Calculated properties

Fe₉Ti₇O₂₄ (space group No. 1) by r²SCAN+U → single-crystal elastic constant C44 79.1 GPa, single-crystal elastic constant C55 72.5 GPa, single-crystal elastic constant C66 62.2 GPa, single-crystal elastic constant C14 -14.2 GPa, single-crystal elastic constant C15 -6.5 GPa, single-crystal elastic constant C16 -0.4 GPa
C₂₄H₁₈CuN₂O₈ (space group No. 2) by r²SCAN+rVV10 → single-crystal elastic constant C24 2.9 GPa, single-crystal elastic constant C25 1.4 GPa, single-crystal elastic constant C26 10.5 GPa, single-crystal elastic constant C34 8.9 GPa, single-crystal elastic constant C35 15.9 GPa, single-crystal elastic constant C36 1.6 GPa
Hf₄NSe₅ (space group No. 12) by DFT-r2SCAN → single-crystal elastic constant C46 -5.4 GPa
Sc4SiCSb (space group Cmcm) by DFT-r2SCAN → single-crystal elastic constant C44 35.9 GPa, single-crystal elastic constant C55 88.9 GPa, single-crystal elastic constant C66 35.8 GPa
SrMg₂SnGe (space group No. 107) by DFT-r2SCAN → single-crystal elastic constant C11 95.7 GPa, single-crystal elastic constant C12 12.7 GPa, single-crystal elastic constant C13 27.4 GPa, single-crystal elastic constant C33 90.6 GPa, single-crystal elastic constant C44 25.8 GPa, single-crystal elastic constant C66 22.9 GPa
C₁₂H₁₈Dy₂N₂NiO₂₀ (space group No. 2) by r²SCAN+U+rVV10 → single-crystal elastic constant C24 -1.2 GPa, single-crystal elastic constant C25 -1.7 GPa, single-crystal elastic constant C26 -1.2 GPa, single-crystal elastic constant C34 1.3 GPa, single-crystal elastic constant C35 -17.4 GPa, single-crystal elastic constant C36 -4.8 GPa
La₃RhZn (space group No. 69) by DFT-r2SCAN → single-crystal elastic constant C11 71.9 GPa, single-crystal elastic constant C12 40.3 GPa, single-crystal elastic constant C13 43.8 GPa, single-crystal elastic constant C22 54.5 GPa, single-crystal elastic constant C23 52.1 GPa, single-crystal elastic constant C33 84.2 GPa
Ca₄AsNSe (space group No. 107) by DFT-r2SCAN → single-crystal elastic constant C11 123 GPa, single-crystal elastic constant C12 15.3 GPa, single-crystal elastic constant C13 32.7 GPa, single-crystal elastic constant C33 116 GPa, single-crystal elastic constant C44 36.1 GPa, single-crystal elastic constant C66 37.5 GPa
SrAgSn (space group P-6m2) by DFT-r2SCAN → single-crystal elastic constant C11 109 GPa, single-crystal elastic constant C12 34.3 GPa, single-crystal elastic constant C13 27.8 GPa, single-crystal elastic constant C33 43.1 GPa, single-crystal elastic constant C44 26.7 GPa
C₁₈H₃₂MnN₂O₈P₂ (space group No. 2) by r²SCAN+rVV10 → single-crystal elastic constant C11 27.4 GPa, single-crystal elastic constant C12 13.5 GPa, single-crystal elastic constant C13 21.2 GPa, single-crystal elastic constant C22 30.8 GPa, single-crystal elastic constant C23 9.7 GPa, single-crystal elastic constant C33 48.8 GPa
Sr₂Pt₂Ge (space group No. 43) by DFT-r2SCAN → single-crystal elastic constant C44 23.9 GPa, single-crystal elastic constant C55 34.1 GPa, single-crystal elastic constant C66 32.2 GPa
ScGaMoO6 (space group P42nm) by DFT-r2SCAN → single-crystal elastic constant C11 258 GPa, single-crystal elastic constant C12 176 GPa, single-crystal elastic constant C13 138 GPa, single-crystal elastic constant C33 434 GPa, single-crystal elastic constant C44 74.1 GPa, single-crystal elastic constant C66 182 GPa
Cu2O (space group Pn-3m) by DFT-r2SCAN → single-crystal elastic constant C11 139 GPa, single-crystal elastic constant C12 121 GPa, single-crystal elastic constant C44 6.6 GPa; vs measured: C11 121 GPa (cuprite, simple cubic, quoted earlier experiment), C12 105 GPa (cuprite, simple cubic, quoted earlier experiment), C44 10.9 GPa (4 K, ultrasonic pulse echo)
NiGa2S4 (space group P-3m1) by r²SCAN+rVV10 → single-crystal elastic constant C11 135 GPa, single-crystal elastic constant C12 39.9 GPa, single-crystal elastic constant C13 14.6 GPa, single-crystal elastic constant C33 54.8 GPa, single-crystal elastic constant C44 13.7 GPa, single-crystal elastic constant C14 -0.1 GPa
HgCd₂Te₃ (space group No. 9) by r²SCAN+rVV10 and r²SCAN → single-crystal elastic constant C11 64.8 GPa, single-crystal elastic constant C12 33.9 GPa, single-crystal elastic constant C13 30.1 GPa, single-crystal elastic constant C22 64.9 GPa, single-crystal elastic constant C23 30.1 GPa, single-crystal elastic constant C33 69.0 GPa
Ca₂ZnCrN₄ (space group No. 31) by DFT-r2SCAN (remark: elastically unstable) → single-crystal elastic constant C44 44.0 GPa, single-crystal elastic constant C55 66.7 GPa, single-crystal elastic constant C66 -41.9 GPa
LaRhAl₄ (space group No. 51) by DFT-r2SCAN → single-crystal elastic constant C44 67.6 GPa, single-crystal elastic constant C55 41.8 GPa, single-crystal elastic constant C66 82.9 GPa
BiIn₂AlS₆ (space group No. 15) by r²SCAN+rVV10 → single-crystal elastic constant C11 64.3 GPa, single-crystal elastic constant C12 22.3 GPa, single-crystal elastic constant C13 22.8 GPa, single-crystal elastic constant C22 49.5 GPa, single-crystal elastic constant C23 31.9 GPa, single-crystal elastic constant C33 60.9 GPa
anti-Ruddlesden-Popper Sr₄Sb₂O by r²SCAN+rVV10 → single-crystal elastic constant C11 98.3 GPa, single-crystal elastic constant C12 22.0 GPa, single-crystal elastic constant C13 25.3 GPa, single-crystal elastic constant C33 70.4 GPa, single-crystal elastic constant C44 27.3 GPa, single-crystal elastic constant C66 36.3 GPa
Sr₂Pt(OH)₈ (space group No. 14) by DFT-r2SCAN → single-crystal elastic constant C46 2.5 GPa
Pd₂AsO₄ (space group No. 2) by DFT-r2SCAN → single-crystal elastic constant C24 12.2 GPa, single-crystal elastic constant C25 -3.1 GPa, single-crystal elastic constant C26 -0.2 GPa, single-crystal elastic constant C34 27.2 GPa, single-crystal elastic constant C35 -20.6 GPa, single-crystal elastic constant C36 -4.9 GPa
CaPtF₆ (space group No. 148) by DFT-r2SCAN → single-crystal elastic constant C15 -7.5 GPa
Ba₆Cu₁₁F₃₄ (space group No. 2) by DFT-r2SCAN → single-crystal elastic constant C44 24.9 GPa, single-crystal elastic constant C55 23.3 GPa, single-crystal elastic constant C66 28.4 GPa, single-crystal elastic constant C14 -2.2 GPa, single-crystal elastic constant C15 3.6 GPa, single-crystal elastic constant C16 -1.8 GPa
HoOsB₄ (space group No. 55) by DFT-r2SCAN → single-crystal elastic constant C11 527 GPa, single-crystal elastic constant C12 115 GPa, single-crystal elastic constant C13 120 GPa, single-crystal elastic constant C22 525 GPa, single-crystal elastic constant C23 121 GPa, single-crystal elastic constant C33 480 GPa